Computed values

Within r2SCAN, Mg3ZnIn [C2/m] is found to have a lightness (L*) of 95, a redness (a*) of 0.00, a yellowness (b*) of 0.00 and a CIELAB chroma of 0.00.
Within r²SCAN+SOC, electrons in Li(NH3)B3H8 [Cc] is found to have a thermopower at 900 K for a doping level of 1e+18 cm⁻³ of -734 uV/K, a thermopower at 900 K for a doping level of 1e+19 cm⁻³ of -536 uV/K, a thermopower at 900 K for a doping level of 1e+20 cm⁻³ of -339 uV/K and a thermopower at 900 K for a doping level of 1e+21 cm⁻³ of -148 uV/K.
monoclinic Ga2S3 [Cm] was studied in r²SCAN+rVV10, where its shear modulus μ equals 18.6 GPa, its Young's modulus of elasticity equals 46.1 GPa, its Poisson's ratio equals 0.24, its volumetric mass density equals 3.34 g/cc, its K equals 25.9 GPa and its A_U equals 2.0. When Ga2S3 (Cc) is measured, the bulk modulus is 49 GPa (powder, high-pressure X-ray diffraction data of Lai et al.). When Ga2S3 (α, monoclinic, Cc) is measured, the density is 3.74 g/cm³.
monoclinic Ca3HfN6Zr2 [C2/m] (at a temperature of 300 K) was studied in r2SCAN, where its a-axis phonon thermal conductivity κ_ph equals 7.1 W/(m·K), its b-direction phonon thermal conductivity k_ph equals 10 W/(m·K) and its LTC along the c-axis equals 6.8 W/(m·K).
hexagonal B4Be4Nb3V [P-6m2] was studied in r2SCAN, where its magnetic moment equals 0.0 μB/atom.
CsTaWO6 [Imma] was studied in r2SCAN, where its volumetric mass density equals 7.03 g/cc and its cohesive energy (E_coh) equals 6.46 eV/atom.
tetragonal Ca3Mg2O12V3 [I41/acd] was studied in HSE06, where its calculated energy gap equals 2.1 eV.
Within PBE, haydeeite (Cl2Cu3H6MgO6) is found to have a calculated energy gap of 0.8 eV.
rhombohedral Ce3Na3S8Th [R-3m] was studied in HSE06, where its calculated energy gap equals 3.0 eV.
petedunnite (CaO6Si2Zn) [C2/c] was studied in r2SCAN, where its cell volume per atom equals 11 Å³/atom. Experimentally, it has a volume of 11.18 Å³/atom (diffraction).
Within r²SCAN+U, monoclinic CrFO4S [C2/c] is found to have a vibrational contribution to the free energy at 50 K of 92 meV atom⁻¹, a vibrational contribution to the free energy at 100 K of 91 meV atom⁻¹, a vibrational contribution to the free energy at 200 K of 84 meV atom⁻¹, a vibrational contribution to the free energy at 298 K of 71 meV atom⁻¹ and a vibrational contribution to the free energy at 1000 K of -147 meV atom⁻¹.
Pt4Sn [P4/m] was studied in PBEsol, where its average surface energy of the equilibrium crystal shape equals 1.57 J/m^2, its flatness of the equilibrium crystal shape equals 1, its degree of elongation of the equilibrium particle shape equals 1.01, its sphericity of the equilibrium crystal shape equals 0.92 and its nanoparticle formation energy (size 5 nm) equals -0.081 eV/atom.
Within r2SCAN, orthorhombic FeSTe [Pmn21] (at a temperature of 300 K) is found to have a frequency below which phonons contribute 50% of κ_L in 100 nm grains of 99 cm⁻¹ and a frequency below which phonons contribute 90% of κ_L in 100 nm grains of 221 cm⁻¹.
Within r²SCAN shifted to the HSE06 gap, monoclinic LuO7P2Rb [P21/c] is found to have a static refractive index n(0) of 1.58, an ion-clamped dielectric constant of 2.49, a real refractive index (589 nm) of 1.59, a static electronic birefringence of 0.016, an optical anisotropy Δn (589 nm) of 0.017 and a constringence of 75.
Within r2SCAN, Sr2PdAuGa4 [Amm2] is found to have a shear modulus μ of 24.6 GPa, a Young's modulus of elasticity of 64.3 GPa, a Poisson's ratio of 0.31, a volumetric mass density of 7.10 g/cc, a K of 51.6 GPa and an A_U of 1.1.
Within r²SCAN+rVV10 with HSE06 band edges, the cubic InAs (111)A/trigonal Ge2Sb2Te5 (0001) heterojunction is found to have a valence band offset of InAs with respect to Ge2Sb2Te5 of 0.30 eV and a conduction band offset of InAs with respect to Ge2Sb2Te5 of 0.26 eV.
Ru3P2 [P-3m1] was studied in r2SCAN, where its ε_2^inter(0.5 eV) equals 62, its ε_2^inter(0.75 eV) equals 30, its ε_2^inter(1 eV) equals 17, its ε_2^inter(1.25 eV) equals 12, its ε_2^inter(1.5 eV) equals 9.5 and its ε_2^inter(2 eV) equals 16.
cubic Ca6NOSb2 [Fm-3m] was studied in r2SCAN, where its nitrogen electric field gradient (V_zz) equals 0.00 ×10²¹ V/m².
Within r²SCAN+rVV10, monoclinic Cs3PuTe6Y2 [C2/m] is found to have an average Bader volume of Cs of 40.1 Å3, an average Bader volume of Y of 16.8 Å3, an average Bader volume of Pu of 23.6 Å3 and an average Bader volume of Te of 49.5 Å3.
monoclinic O2RbSb [C2/c] (at a temperature of 300 K) was studied in r2SCAN, where its a-axis κ_ph within one 100 nm crystallite equals 1.4 W/(m·K), its κ_L along b in a single 100 nm grain equals 0.60 W/(m·K) and its intragrain lattice thermal conductivity along c for a grain size of 100 nm equals 2.6 W/(m·K).
Holes in the valence band of monoclinic La2O7Si2 [P21/c] was studied in r²SCAN+SOC, where its maximum PF/τ at 600 K equals 14 ×10¹⁰ W/(m K² s) and its maximum PF/τ at 900 K equals 16 ×10¹⁰ W/(m K² s).
tetragonal CuInPd2(100) surface [I4/mmm] (film thickness 8.1 Å) was studied in r2SCAN, where its DOS within ~0.2 eV of E_F equals 0.405 states/eV per atom.
Within r²SCAN and r²SCAN+rVV10, orthorhombic AlTe3Y [Ama2] (remark: signs depend on the cell's orientation) is found to have a linear electrooptic coefficient r33 (ionic term) of 1.35 pm/V, a linear electrooptic coefficient r51 (ionic term) of 0.10 pm/V, a linear electrooptic coefficient r23 (ionic term) of -1.01 pm/V, a linear electrooptic coefficient r13 (ionic term) of 0.74 pm/V and a linear electrooptic coefficient r42 (ionic term) of -0.37 pm/V.
Within HSE06, rhombohedral MnO8Se2Sr [R-3] is found to have a calculated direct band gap of 4.13 eV.